First-principles data

At the r2SCAN+rVV10 level, Cs5S2I (I4/mcm, #140) shows a distance to the convex hull of 25 meV per atom, a cohesive energy of 2.82 eV atom⁻¹, a density of 4.11 g/cm^3 and a formation energy per atom including spin-orbit coupling of -1.382 eV atom⁻¹. At the r2SCANh level, galenobismutite (Bi2PbS4) (remark: it relaxed far from the starting structure) shows an average volume per atom of 26.0 Å³ per atom. Measurements on it find a volume of 24.86 Å³/atom (diffraction). At the HSE06 + SOC level, holes in Na2CN2 (C2/m, #12) shows a thermoelectric power (TEP) at 600 K with doping of 1e+18 per cubic centimetre of 852 μV K⁻¹, a thermoelectric power (TEP) at 600 K with doping of 1e+19 per cubic centimetre of 654 μV K⁻¹, a thermoelectric power (TEP) at 600 K with doping of 1e+20 per cubic centimetre of 456 μV K⁻¹ and a thermoelectric power (TEP) at 600 K with doping of 1e+21 per cubic centimetre of 266 μV K⁻¹. According to r²SCAN, MnK2Cl5Br (I4mm, #107) has a conduction-band effective mass of 0.74 m_0. According to PBEsol, AlLuCdSe3Te (P1, #1) has a conduction-band effective mass of 0.21 m_0. According to PBEsol+SOC, SrGdO4 (Cm) (on the lattice of SrLaO4) has a largest local spin magnetic moment μ_spin of 6.714 μ_B and a largest magnitude of the atomic orbital moment μL of 0.010 μ_B. At the HSE06 level, an interstitial H atom in TmCsS2 (R-3m, #166) (remark: 4f levels left out) shows a transition level (+1/-1) above Ev of 2.07 eV and a transition level (+1/-1) below Ec of 0.94 eV. At the r2SCAN + SOC level, electrons as charge carriers in Sb2SiTe4 (R-3m, #166) (remark: The undoped crystal's own electrons and holes change the coefficient by 10 μV/K or more up to 10¹⁹ per cm³ at 300 K, up to 10²⁰ at 600 K and up to 10²⁰ at 900 K, and the second set's often at heavier doping and lower temperature too. Those values, of which some even have their sign reversed, hang on the gap, and on giving electrons and holes the same relaxation time. r2SCAN usually makes a gap too narrow. HSE06 gives these bands a gap of 0.13 eV) shows a thermoelectric power (TEP) at 600 K with doping of 1e+18 per cubic centimetre of 62 μV K⁻¹, a thermoelectric power (TEP) at 600 K with doping of 1e+20 per cubic centimetre of -156 μV K⁻¹ and a thermoelectric power (TEP) at 600 K with doping of 1e+21 per cubic centimetre of -109 μV K⁻¹. According to HSE06, a neutral Ge vacancy in NiCoCaGe2 (I-4m2, #119) (cell size N_atoms = 25) has a D(E) averaged from about 0.4 eV below to about 0.4 eV above EF of 0.355 states/eV per atom, a spin polarization around the Fermi energy of 4.34 %, a total magnetic moment per cell of 7.811 μ_B and a largest local spin magnetic moment μ_spin of 1.906 μ_B. At the HSE06 + SOC level, In4CuSbS8 (R3m, #160) shows an intrinsic thermopower at room temperature of -350 μV K⁻¹, an intrinsic thermopower at 600 K of -174 μV K⁻¹ and an intrinsic thermopower at 900 K of -126 μV K⁻¹. At the GW (G₀W₀@r2SCAN) level, BaAg2SiSe4 (I-42m) shows a quasi-particle pole strength at the valence band top of 0.78 and a CBM quasiparticle weight Z of 0.81. At the r²SCAN level, Cr3Mo2B2 (C2/m, #12) shows an average volume per atom of 11.0 Å³ per atom.